Calculated properties

Formula  Space group  System  Functional  Atomic volume [Å3/atom]  observed
trigonal Ga$_{5}$AlAs$_{4}$N$_{2}$  P3m1  -  PET-OMAD-S (machine-learned potential)  18.7  -
monoclinic Te$_{3}$Se$_{4}$  C2/m  under 3 GPa  vdW-DF3-opt2  27.1  -
wurtzite boron phosphide  P6$_{3}$mc  under biaxial strain of -3% in the (0001) plane  DFT-LDA  10.7  unstrained BP (F-43m): volume 11.68 Å³/atom (diffraction)
HgZnI4  I-4  -  DFT-LDA  35.5  -
monoclinic C$_{10}$H$_{20}$CuN$_{2}$O$_{6}$  P2$_{1}$/c  -  r2SCAN+rVV10  8.9  -
Ba2PtNiS6  Fm-3m  -  GGA-PBEsol  20.5  -
tetragonal Ca$_{2}$ScNi$_{7}$P$_{3}$  I$\bar{4}$m2  -  r²SCAN  14.2  -
tetragonal Nb$_{2}$NiPd  P4/mmm  -  r²SCAN  15.1  -
monoclinic TaNb$_{3}$Se$_{8}$  Pm  -  r2SCAN+rVV10  22.4  -
hexagonal Pr$_{3}$WO$_{6}$Cl$_{3}$  P6$_{3}$/m  -  r²SCAN  15.8  -
SrMnWO6  Pmmm  -  r2SCAN+U  12.8  -
Na2ZrSn3Se6  C2/m  -  r2SCAN+rVV10  25.6  -